Simulation summary

Within r2SCAN, Y5ZrN4 in C2/m, No. 12 is found to have a net magnetic moment μ of 0.00 Bohr magnetons per atom.
In6S7 in P2_1/m, No. 11 was studied in HSE06, where its lattice parameter a equals 9.169 Å, its cell length b equals 3.908 Å, its c equals 17.463 Å and its crystallographic angle β equals 102.15 deg. As measured, it has a = 9.088 Å (on the paper's own axes).
Within r2SCAN, V3Ir2Pt3 in Immm, No. 71 is found to have an elastic stiffness constant C44 of 199 GPa, an elastic stiffness constant C55 of 145 GPa and an elastic stiffness constant C66 of 179 GPa.
Cu2BeO4 in Pnma, No. 62 was studied in r2SCAN, where its net magnetic moment μ equals 0.00 Bohr magnetons per atom.
the C2/c LiTa3O8(110)/P2/c InTaO4(110) interface was studied in r2SCAN+rVV10 with HSE06 band edges, where its valence band offset (LiTa3O8 relative to InTaO4) equals -0.213 eV and its conduction band offset (LiTa3O8 relative to InTaO4) equals -0.667 eV.
Within r2SCAN+rVV10, Tl2RhCl6 in R-3 is found to have a ρ × λ (worst axis) of 48.5 ×10⁻¹⁶ Ω m² and a degree of transport spin polarisation of -86 %.
Cs2HgNbBr6 in R-3m, No. 166 was studied in r2SCAN+rVV10, where its occupied Br 4p band center relative to the valence band maximum equals -3.21 eV.
Sr2CaAg9 in R-3m, No. 166 was studied in r2SCAN, where its magnitude of e²qQ/h at the Ca site equals 2.22 MHz and its highest ν_NQR(Ca) equals 0.476 MHz.
Within r2SCAN, K5(AsO4)F2 in Amm2, No. 38 is found to have an a-axis hole effective mass of 2.8 m_e.
Within HSE06, K2NiPt3O6 in R-3m, No. 166 is found to have a largest unsigned sphere-projected magnetic moment among nickel sites of 1.70 Bohr magnetons, a largest unsigned sphere-projected magnetic moment among platinum sites of 0.39 Bohr magnetons and a largest unsigned sphere-projected magnetic moment among oxygen sites of 0.12 Bohr magnetons.
Within PET-OMat-S+D3(BJ) (machine-learned potential), TiO2 (anatase) is found to have a lowest zone-centre optic mode frequency (negative when imaginary) of 115.6 cm^-1.
A Be atom occupying a B lattice site in Sr6YAl(BO3)6 in R-3, No. 148 was studied in r2SCAN with HSE06 band edges, where its zero-phonon energy for electron capture at a centre of charge 0 equals 5.43 eV, its relaxation energy for electron capture in charge state 0 equals 1.27 eV, its ⟨ħω⟩ (e⁻ capture, initial q = 0) equals 67 meV, its HR factor S, lower limit (e⁻ capture, charge state 0) equals 19.0, its configuration-coordinate crossing-point barrier for electron capture by the 0 charge state equals 3.42 eV and its emission peak energy for radiative electron capture in charge state 0 equals 4.16 eV.
C17H15N7O in P-1 was studied in r2SCAN+rVV10, where its ΔE_hull equals 245 meV/atom, its cohesive energy per atom equals 5.07 eV/atom and its calculated density equals 1.49 g/cm^3.
Within r2SCAN, cubic perovskite CsHgF3 in Pm-3m, No. 221 is found to have a mass-specific isochoric heat capacity at 298 K of 0.303 J/g·K.
Within r2SCAN+rVV10, KAuBr4 in P2_1/c, No. 14 is found to have an elastic stiffness constant C44 of 5.6 GPa, an elastic stiffness constant C55 of 3.9 GPa, an elastic stiffness constant C66 of 7.6 GPa, an elastic stiffness constant C15 of -1.3 GPa, an elastic stiffness constant C25 of -1.6 GPa and an elastic stiffness constant C35 of 2.0 GPa.
PtAu8 in I4/mmm, No. 139 was studied in r2SCAN (remark: elastically unstable), where its elastic stiffness constant C11 equals 147 GPa, its elastic stiffness constant C12 equals 155 GPa, its elastic stiffness constant C13 equals 160 GPa, its elastic stiffness constant C33 equals 201 GPa, its elastic stiffness constant C44 equals 44.7 GPa and its elastic stiffness constant C66 equals 69.7 GPa.
Within DD-RSH-CAM, a La atom occupying an Al lattice site in AlN (remark: further charges may be stable) is found to have a zero-phonon energy for electron capture at a centre of charge +1 of 5.21 eV, a relaxation energy for electron capture in charge state +1 of 0.85 eV, a ⟨ħω⟩ (e⁻ capture, initial q = +1) of 73 meV, a HR factor S, lower limit (e⁻ capture, charge state +1) of 11.5, a configuration-coordinate crossing-point barrier for electron capture by the +1 charge state of 5.64 eV and an emission peak energy for radiative electron capture in charge state +1 of 4.37 eV.
Ca2CeThAs4 in P2/m, No. 10 was studied in r2SCAN+rVV10, where its modulus of elasticity in shear equals 41.1 GPa, its Young's modulus equals 102 GPa, its Poisson's ratio ν equals 0.24, its calculated density equals 5.83 g/cm^3, its bulk modulus (K) equals 66.2 GPa and its universal anisotropic index equals 0.58.
Sr2CaF6 in Immm, No. 71 was studied in AFQMC on cohesion (against r2SCAN), where its auxiliary-field quantum Monte Carlo correction to the cohesive energy equals -0.09 eV/atom.
A Cr atom occupying a Ti lattice site in Ba2TiS4 in P2_1/m, No. 11 was studied in r2SCAN+rVV10 with HSE06 band edges, where its E(-/2-) - E_VBM equals 3.12 eV and its E_CBM - E(-/2-) equals 0.18 eV.
Cu4PtO5 in P2/m, No. 10 was studied in r2SCAN+U, where its DOS(EF) equals 0.30 per eV per atom.
Ba2Ta2O7 in Cmcm was studied in r2SCAN, where its vibrational free energy at 50 K equals 59 meV/atom, its vibrational free energy at 100 K equals 57 meV/atom, its vibrational free energy at 200 K equals 44 meV/atom, its vibrational free energy at 298 K equals 24 meV/atom, its vibrational free energy at 600 K equals -75 meV/atom and its vibrational free energy at 1000 K equals -263 meV/atom.
Within r2SCAN, LiTaF6 in R-3, No. 148 is found to have a hole effective mass mh* in the (001) plane of 15 m_e and an effective mass of holes in the c direction of 12 m_e.
Within HSE06, a Ga atom occupying a Hf site in a-HfO (atomic ratio Hf:O = 33.3:66.7) (remark: this method failed its lab check; a learned potential made the glass) is found to have a standard deviation over sites of the 0/-1 transition level above the valence band edge of 0.13 eV, a standard deviation over sites of the -1/-2 transition level above the valence band edge of 0.29 eV, a standard deviation over sites of the -2/-3 transition level above the valence band edge of 0.39 eV and a standard deviation over sites of the -1/-3 transition level above the valence band edge of 0.23 eV.
Within r2SCAN, In7GeIrO8 in F-43m, No. 216 (remark: signs depend on the cell's orientation) is found to have a second harmonic generation (SHG) coefficient d14 of 48.1 pm/V.
Within r2SCAN, Mg(IO3)2 in P2_1, No. 4 is found to have a calculated smallest direct gap of 4.12 eV and a calculated Eg^SOC of 3.99 eV.
Within r2SCAN, Na2W4O13 in P-1, No. 2 is found to have an E_form of -2.27 eV/atom.
Within r2SCAN, MgCu2Zn2O5 in R3m (on the lattice of MgCd2Zn2O5) is found to have a lowest zone-centre optic mode frequency (negative when imaginary) of 59.25 cm^-1.
Within HSE06, CoV5O12 in P1, No. 1 is found to have a largest unsigned sphere-projected magnetic moment among cobalt sites of 2.60 Bohr magnetons and a largest unsigned sphere-projected magnetic moment among vanadium sites of 1.88 Bohr magnetons.
VHfS4 in P-6m2, No. 187 was studied in r2SCAN+D3(BJ), where its cell volume per atom equals 19.9 Å3/atom.
Ca3ZnIn4N4 in I4mm, No. 107 was studied in PBEsol, where its cell volume per atom equals 17.2 Å3/atom.
BaAgP in P6_3/mmc, No. 194 was studied in r2SCAN+rVV10, where its dν/dP of the highest-wavenumber mode equals 8.8 cm-1/GPa, its mode Grüneisen parameter of the highest-frequency phonon equals 2.23, its lowest Grüneisen parameter among modes from 50 cm-1 upward equals 0.3 and its B0 equals 58 GPa.